When cesium lanthanum bromide (CsLa2Br5) [I4/mcm, tetragonal] is calculated with hybrid DFT (HSE06), the calculated energy gap is 0.79 eV. We ran PBE0 on GeO8Si3 [C2/m, monoclinic] and found that its calculated energy gap is 6.92 eV. We ran PW91 on molybdenum aluminum nitride (Mo2AlN) [P6_3/mmc, hexagonal] (lattice fixed to that of Ti2AlN) and found that its calculated energy gap is 0.00 eV. Experiment gives Al6Mn (Cmcm) a band gap of 0 eV (metallic, no gap). We ran DFT (r2SCAN) on orthorhombic Al6Mn and found that its calculated energy gap is 0.00 eV. When Al3AsN4 [P-43m, cubic] is calculated with PW91, the calculated energy gap is 0.00 eV. When GaGeHSr [P3m1, trigonal] is calculated with hybrid DFT (HSE06), the calculated energy gap is 1.03 eV. When sodium bismuth scandium fluoride (Na2Bi2Sc3F17) [P-1, triclinic] is calculated with hybrid DFT (HSE06), the calculated energy gap is 5.89 eV. When Tl3Sb [Pm-3m] is calculated with DFT (r2SCAN), the calculated energy gap is 0.00 eV. In the lab, unstrained C (diamond, Fd-3m) shows a band gap of 5.5 eV (bulk). We ran GW (G0W0@PBE) on cubic diamond (C) (uniaxial ε_[001] = +1.6%, ε⊥ = 0) and found that its calculated energy gap is 5.25 eV. When the Y-Ni-Sn compound YNiSn [Pnma, orthorhombic] is calculated with DFT (PBE), the calculated energy gap is 0.00 eV. In experiments on YAuGe (P63mc), the band gap is 0 eV (a metal, no gap). We ran DFT (PBE) on yttrium gold germanide (YAuGe) [P6_3mc, hexagonal] and found that its calculated energy gap is 0.00 eV. Experiment gives ClRhTe (C2/m) a band gap of 0.7 eV (295 K, transmission EELS excitation onset). When ClRhTe [C2/m, monoclinic] is calculated with vdW-DF3-opt2, the calculated energy gap is 0.56 eV. When C2CaN2S2 [C2/c, monoclinic] is calculated with hybrid DFT (HSE06), the calculated energy gap is 4.63 eV. When sodium lithium manganese chloride (NaLiMn2Cl6) [Pmn2_1, orthorhombic] is calculated with hybrid DFT (HSE06), the calculated energy gap is 5.63 eV. When ScHf2TiN5 [Cm] is calculated with hybrid DFT (HSE06), the calculated energy gap is 1.98 eV. We ran DFT (LDA) on barium scandium lead oxide (Ba2Sc2Pb2O) [I4/mmm, tetragonal] and found that its calculated energy gap is 0.00 eV. When NaPb2SbTe4 [Cmmm, orthorhombic] is calculated with hybrid DFT (HSE06), the calculated energy gap is 0.88 eV. We ran DD-r²SCANH with spin-orbit coupling on cesium scandium chloride (Cs3ScCl6) [Fm-3m, cubic] and found that its calculated energy gap is 8.05 eV. We ran PBEsol+D3(BJ) on phase III KNO3 (under an applied pressure of 16 GPa) and found that its calculated energy gap is 2.87 eV. We ran DFT (r2SCAN) on scandium silver nitride (Sc3AgN) [Pm-3m, cubic] and found that its calculated energy gap is 0.00 eV. When orthorhombic Br3CsPb is calculated with hybrid DFT (HSE06), the calculated energy gap is 3.97 eV. We ran DFT (PBEsol) on FrHBr2 [C2/m] and found that its calculated energy gap is 4.00 eV. When MgHfO3 [R-3] is calculated with r²SCAN0, the calculated energy gap is 7.93 eV. We ran HSE06@PBE on As2O6Sr [P-31m, trigonal] and found that its calculated energy gap is 5.31 eV.